Simulation summary

[r2SCAN+rVV10] Au1 Cs1 Se3 Ti1 (Cmcm, no. 63) (remark: the magnetic order is undecided): net magnetization = 0.02 μB per atom
[GW (G0W0 from PBE)] BN (F-43m), -2.4% uniaxial strain along [110]: calculated lowest direct band-gap energy E_dir = 10.65 eV [measured: BN (hexagonal (layered), P63/mmc): smallest direct gap 6.42 eV (film, 300 K, photocurrent excitation spectroscopy)]
[PBEsol] O3 Si1 Sn1 (R-3, no. 148): density ρ = 4.802 g cm⁻³, average nearest-neighbor distance ⟨dNN⟩ = 1.854 Å, lattice constant a = 4.723 Å, c lattice constant = 20.92 Å, mean bond length between the Sn site and its 6 nearest neighbours = 2.666 Å
[r²SCAN] Be1 Ir2 Si1 (Fm-3m, no. 225): atomic volume = 11.8 Å³ per atom